First-principles data

rhombohedral SrZrN2 (R-3m) by r²SCAN -> peak center of the strongest Raman line 598 cm⁻¹, area fraction of the most intense Raman line in per cent 62, scattering efficiency of the strongest Raman-active phonon 830 ×10⁻⁹ per cm per sr, differential Raman cross section per unit volume summed over all lines 1300 ×10⁻⁹ per cm per sr, average electronic dielectric constant 9.07
Sr2AgZn3Ge4 (P-4m2) by r²SCAN -> elastic stiffness C11 100 GPa, elastic stiffness C12 41.0 GPa, elastic stiffness C13 49.0 GPa, elastic stiffness C33 111 GPa, elastic stiffness C44 37.8 GPa, elastic stiffness C66 33.6 GPa
monoclinic (N2H5)2(C6O4Cl2) (P2_1/c) by r2SCAN+rVV10 -> V/N 9.1 Å3/atom; vs measured: volume = 9.45 Å³/atom (198 K, diffraction)
orthorhombic La2NiSb (001) surface (Pnma), top layer La, then Sb by r2SCAN+rVV10 -> out-of-plane displacement of outer lanthanum atoms (positive away from the slab centre) -0.09 Å
orthorhombic Ba3HfF10 (Cmcm), Hf self-interstitial by HSE -> charge-state transition level (+4/+2) referenced to the VBM 5.63 eV, charge-state transition level (+4/+2) under the CBM 3.32 eV, charge-state transition level (+2/+1) referenced to the VBM 6.75 eV, charge-state transition level (+2/+1) under the CBM 2.21 eV
Pb2CuO(PO4)(SO4) (P21/m), O vacancy, site 2e at 0.11 0.25 0.58 by HSE (remark: further charges may be stable) -> charge-state transition level (+2/+1) referenced to the VBM 1.34 eV, charge-state transition level (+2/+1) under the CBM 1.01 eV
tetragonal DyCrO4 (I4_122) by r2SCAN+U -> electron effective mass 4.10 mₑ
HfSc2PdCu2Zn3 (Amm2), +0.75% biaxial strain in the (001) plane by r²SCAN -> density of states within about 0.2 eV of the Fermi energy 0.710 states/eV per atom, elastic strain energy 0.901 meV/atom, ⟨σ∥⟩ (tension positive) 0.898 GPa